DFT results

| formula | symmetry | system | lab value | method | remark | V/N [Å^3/atom] |
|---|---|---|---|---|---|---|
| Cs6PtGa4S10 | P-1 | - | - | r²SCAN | - | 32 |
| SnSe2 | Fd-3m | - | SnSe2 (P-3m1): volume = 25.64 Å³/atom (diffraction) | r2SCAN+rVV10 | - | 27 |
| Cs2TiP2 | Ibam | - | - | r2SCAN+rVV10 | - | 34 |
| Zr₀.₉Hf₀.₁O₂ | Pbca, No. 61 | statistically disordered mixed crystal | - | r²SCAN | - | 11 |
| intermetallic Y₈NiAg₂ | C2/m, No. 12 | - | - | r²SCAN | - | 27 |
| SiTeS | Ima2, No. 46 | - | - | HSE06+D3 | - | 28 |
| Li₄Sr₃SnPbN₆ | Cm, No. 8 | - | - | MS0 | doubtful: the cell isn't fully relaxed | 15 |
| intermetallic BaIrGa₃ | Pm-3m, No. 221 | - | - | r²SCAN | - | 23 |
| VMo3O6 | R3 | - | - | r2SCAN+U | - | 12 |
| magnesium tin fluoride (MgSnF₄) | C2/c, No. 15 | - | - | r²SCAN | - | 14 |
| intermetallic BaMgAu₂Al₂ | P-3m1, No. 164 | - | - | r2SCAN+D4 | - | 23 |
| lanthanum bismuth sulfide (La₄BiS₇) | P-4m2, No. 115 | at 3 gigapascals | - | GGA-PBEsol | - | 22 |
| intermetallic Zr₃CoSn₂ | Pnma, No. 62 | - | - | r²SCAN | - | 21 |
| Mg3NiO4 | Cmmm | - | - | HSE | - | 9 |
| ZnCdHg₄S₂Se₄ | Cm, No. 8 | - | - | HSE | - | 27 |
| barium titanium oxide (Ba₄TiO₆) | I4/mmm, No. 139 | - | - | r²SCAN | - | 18 |